{"compound": "BaMgB2O5", "space_group": "C2", "system": "(100) biaxial strain, ε∥ = +1%, ε⊥ = 0", "method": "SevenNet-0+D3(BJ) (machine-learned potential)", "remark": "without LO-TO splitting", "highest zone-center phonon [cm-1]": 1313}
{"compound": "olivine-type MgAl2S4", "method": "r2SCAN", "static dielectric constant": 9.8}
{"compound": "Na3SbSe4", "space_group": "I-43m", "system": "constrained to the Na3SbS4 lattice", "method": "PBEsol", "remark": "doubtful", "static dielectric constant": 12.3}
{"compound": "Pd8PTe2", "space_group": "C2/m", "method": "r2SCAN", "colour CIELAB (L*)": 74, "colour CIELAB (a*)": 2, "colour CIELAB (b*)": 3, "colour CIELAB (C*)": 4}
{"compound": "YRh2Al10", "space_group": "Cmcm", "method": "r2SCAN", "elastic constant (C11) [GPa]": 226, "elastic constant (C12) [GPa]": 70.1, "elastic constant (C13) [GPa]": 73.1, "elastic constant (C22) [GPa]": 245, "elastic constant (C23) [GPa]": 63.2, "elastic constant (C33) [GPa]": 211}
{"compound": "ScSnSe3", "space_group": "Cmc21", "method": "HSE06 + spin-orbit coupling", "undoped Seebeck coefficient with scattering by density of states (300 K) [μV/K]": -3, "undoped Seebeck coefficient with scattering by density of states (600 K) [μV/K]": -5, "undoped Seebeck coefficient with scattering by density of states (900 K) [μV/K]": -7}
{"compound": "Ba6Au5", "space_group": "Immm", "method": "r2SCAN", "unscreened plasma energy of free electrons [eV]": 3.21, "least unscreened plasma energy over polarisations [eV]": 2.90, "lowest plasmon [eV]": 8.81, "plasmonic quality −ε1/ε2 at 633 nm": 0.47, "sunlight absorbed by an opaque piece [%]": 45, "daylight through a 10 nm film [%]": 56}
{"compound": "SrNiGe2", "space_group": "Cmcm", "method": "r2SCAN", "lattice constant a [Å]": 4.406, "lattice constant b [Å]": 17.16, "lattice constant c [Å]": 4.178, "density [g/cm³]": 6.133, "mean distance to the nearest neighbour [Å]": 2.592, "experiment": "a = 4.429, b = 17.42, c = 4.2 Å (single crystal, single-crystal X-ray diffraction, on the paper's own axes)"}
{"compound": "Y6As3PSe2", "space_group": "C2/m", "method": "r2SCAN", "band centre from the Fermi level (filled shells, P 3p) [eV]": -3.19, "electrons per atom (filled shells, Se 4p)": 4.7, "band centre from the Fermi level (filled shells, Se 4p) [eV]": -4.81}
{"compound": "KIn(TeO3)2", "space_group": "Pnma", "method": "vdW-DF3-opt2", "volume [Å³/atom]": 15.8, "experiment": "volume = 16.01 Å³/atom (298 K, diffraction)"}
{"compound": "CsSnBrF2", "space_group": "Cm", "method": "r2SCAN+rVV10", "field gradient Vzz (Cs) [×10²¹ V/m²]": -5.92, "field gradient's asymmetry (Cs)": 0.18, "quadrupole coupling size (Cs) [MHz]": 0.491, "highest NQR line (Cs) [MHz]": 0.105, "field gradient Vzz (Sn) [×10²¹ V/m²]": -23.4, "field gradient's asymmetry (Sn)": 0.36}
{"compound": "Sr3Al2SnSi", "space_group": "Imm2", "method": "r2SCAN", "states at the Fermi level per eV per atom of its element (Sr 4d)": 0.36, "states at the Fermi level per eV per atom of its element (Al 3p)": 0.22, "states at the Fermi level per eV per atom of its element (Sn 5s)": 0.003, "states at the Fermi level per eV per atom of its element (Sn 5p)": 0.14, "states at the Fermi level per eV per atom of its element (Si 3p)": 0.14}
{"compound": "YBiO3", "space_group": "Pnma", "system": "CB electrons", "method": "HSE06 + spin-orbit coupling", "highest power factor over relaxation time (300 K) [×10¹⁰ W/(m K² s)]": 18, "highest power factor over relaxation time (600 K) [×10¹⁰ W/(m K² s)]": 32, "highest power factor over relaxation time (900 K) [×10¹⁰ W/(m K² s)]": 39}
{"compound": "Li7NbO6", "space_group": "R3", "method": "HSE06", "calculated least direct gap [eV]": 5.61, "calculated band gap with spin-orbit coupling [eV]": 5.35}
{"compound": "PdSnS4", "space_group": "P2/m", "method": "r2SCAN+rVV10", "calculated least direct gap with spin-orbit coupling [eV]": 0.87}
{"compound": "lithium niobate-type MgTiO3", "method": "HSE06", "calculated least direct gap [eV]": 5.31, "experiment": "MgTiO3 (geikielite, R-3): band gap = 3.7 eV"}